DFT results

formula & symmetry & system & theory & remark & result & experiment \\
\hline
tetragonal K$_2$BaPa$_2$O$_7$ & #139 & - & HSE06 hybrid DFT & - & calculated band gap 5.0 eV & - \\
orthorhombic calcium zirconate & #62 & at 600 K & r2SCAN meta-GGA & - & cubic forces at classical thermal displacements percent of harmonic 21; four phonon percent of heat carrying phonons scattering 22; tunnelling percent of conductivity 36 & - \\
monoclinic AgCuGaF$_6$ & #15 & at 300 K & r2SCAN meta-GGA & - & median speed (heat carriers along the worst direction) 1.0 km/s; median lifetime (heat carriers along the worst direction) 3.2 ps & - \\
AuInTe2 & I-42m & - & r2SCAN+rVV10 & - & formation energy -0.3 eV per atom & - \\
monoclinic Rb$_3$InS$_3$ & #12 & - & r2SCAN+rVV10 & - & field gradient Vzz (In) 11.5 ×10²¹ V/m²; field gradient's asymmetry (In) 0.56; quadrupole coupling size (In) 215 MHz; highest NQR line (In) 35.0 MHz & - \\
trigonal RhSF & #156 & - & r2SCAN+rVV10 & - & field gradient Vzz (Rh) -2.61 ×10²¹ V/m²; field gradient's asymmetry (Rh) 0.00; field gradient Vzz (S) -11.1 ×10²¹ V/m²; field gradient's asymmetry (S) 0.00; quadrupole coupling size (S) 18.6 MHz; highest NQR line (S) 9.30 MHz & - \\
P21/m TaSe3(10-1) on R-3m BaTiF6(11-20) & - & - & r2SCAN+rVV10 with HSE06 band edges & this method failed a lab check: a barrier's change between two metals on one substrate & electron barrier 1.29 eV; hole barrier 5.35 eV & - \\
monoclinic Li$_2$AlO(BO$_3$) & #14 & at 600 K & r2SCAN meta-GGA & - & frequency below which heat is carried in 100 nm grains (50%) 84 cm-1; frequency below which heat is carried in 100 nm grains (90%) 249 cm-1 & - \\
monoclinic Pt$_2$GeO$_6$ & #12 & negative charge carriers (e⁻) & r2SCAN with spin–orbit coupling & - & Seebeck coefficient at 900 K (doping 1e+18 per cm³) -690 μV/K; Seebeck coefficient at 900 K (doping 1e+19 per cm³) -492 μV/K; Seebeck coefficient at 900 K (doping 1e+20 per cm³) -301 μV/K; Seebeck coefficient at 900 K (doping 1e+21 per cm³) -152 μV/K & - \\
Ta2NbSi6 & C222 & - & r2SCAN meta-GGA & - & calculated band gap 0.0 eV & - \\
ilmenite NaBiO3 & R-3 & - & G0W0@r2SCAN, before the exciton & - & calculated band gap by G0W0, before the exciton 3.22 eV & - \\
Ra2EuMoO6 & Fm-3m & - & r2SCAN meta-GGA & One compound that might be among its lowest competing phases, Ra3Eu4O9 (structure by analogy, space group R3, with 16 atoms in its primitive cell), went uncalculated, so the energy above the hull may be too low & energy above hull 0.0 meV/atom & - \\
orthorhombic Sc$_3$Ni$_4$Ge$_4$ & #71 & - & r2SCAN meta-GGA & - & resistivity times mean free path along worst axis 34.7 ×10⁻¹⁶ Ω m² & - \\
Cs2Pd(SeO3)2 & C2/m & - & r2SCAN meta-GGA & - & formation energy -1.2 eV per atom & - \\
TaRh3 & P63/mmc & - & MACE-MPA-0 (machine-learned potential) & - & lowest optical phonon at the zone centre (negative if imaginary) 90.26 cm⁻¹ & - \\
orthorhombic V$_3$Ge$_5$ & #52 & - & r2SCAN meta-GGA & - & states at the Fermi level per eV per atom of its element (V 3d) 0.83; states at the Fermi level per eV per atom of its element (Ge 4s) 0.010; states at the Fermi level per eV per atom of its element (Ge 4p) 0.13 & - \\
triclinic Na$_2$LuF$_6$ & #1 & - & r2SCAN meta-GGA & - & field gradient Vzz (Lu) -9.56 ×10²¹ V/m²; field gradient's asymmetry (Lu) 0.79; quadrupole coupling size (Lu) 807 MHz; highest NQR line (Lu) 161 MHz & - \\
monoclinic PdAu$_6$Al$_2$ & #12 & - & HSE06 hybrid DFT & - & calculated band gap 0.0 eV & - \\
monoclinic cesium thorate & #12 & - & r2SCAN with spin–orbit coupling & - & valence spin splitting 0.00 meV; valence spin splitting coefficient α 0.00 eV Å; conduction spin splitting 0.00 meV; conduction spin splitting coefficient α 0.00 eV Å & - \\
Sr2Co2P2N & C2/m & - & r2SCAN meta-GGA & - & elastic constant (C11) 195 GPa; elastic constant (C12) 31.1 GPa; elastic constant (C13) 37.7 GPa; elastic constant (C22) 159 GPa; elastic constant (C23) 48.2 GPa; elastic constant (C33) 111 GPa & - \\
trigonal BaCa$_2$Te$_3$ & #164 & - & HSE06 with spin–orbit coupling & - & undoped conductivity over relaxation time (900 K) 7.4e-05 ×10¹⁸ per Ω m s & - \\
Mo5Cr3 & Cmmm & - & r2SCAN meta-GGA & - & states at the Fermi level per eV per atom of its element (Mo 4d) 0.46; states at the Fermi level per eV per atom of its element (Cr 3d) 0.46 & - \\
orthorhombic Ba$_5$Sc$_6$O$_{14}$ & #36 & - & r2SCAN meta-GGA & without LO-TO splitting & highest zone-center phonon frequency 727 cm⁻¹ & - \\
hexagonal PbMgAl$_2$Mo$_3$O$_{11}$ (11$\bar{2}$0) surface & #186 & - & r2SCAN meta-GGA & - & surface ionization energy 5.2 eV & - \\
trigonal RaSrPd$_2$O$_6$ & #156 & - & HSE06+BSE & - & binding energy of the lowest direct exciton 1.480 eV & - \\
PdGa(111)/hexagonal BN(0001) interface & - & - & r2SCAN+rVV10 with HSE06 band edges & this method failed a lab check: a barrier's change between two metals on one substrate & electron barrier 2.58 eV; hole barrier 2.94 eV & - \\
rhombohedral Sr$_4$IrO$_6$ & #167 & - & r2SCAN meta-GGA & - & volume 15 Å³ per atom & volume = 14.79 Å³/atom (diffraction) \\
panichiite (ammonium hexachlorostannate) & - & - & r2SCAN+rVV10 & - & volume 15 Å³ per atom & volume = 14.99 Å³/atom (diffraction) \\
tetragonal SrThV$_2$O$_8$ & #119 & - & r2SCAN meta-GGA & - & electron density of states mass 1.3 m_e; effective density of conduction states at 300 K 3.9e+19 per cm³; distance to the next conduction band 0.49 eV; hole mass 3.7 m_e; hole density of states mass 8.8 m_e; effective density of valence states at 300 K 6.6e+20 per cm³ & - \\
rhombohedral CaPb$_2$TeO$_6$ & #146 & - & HSE06 hybrid DFT & - & calculated band gap 3.9 eV & - \\
monoclinic La$_2$Co (10$\bar{1}$) surface & #12 & no spin & r2SCAN meta-GGA & - & work function 2.4 eV & - \\
4H-silicon carbide & - & Ru$_{\mathrm{i}}$ diffusion, net charge 0 & HSE06 hybrid DFT & this method missed its lab check & migration barrier (within the (0 0 1) plane) 1.70 eV & - \\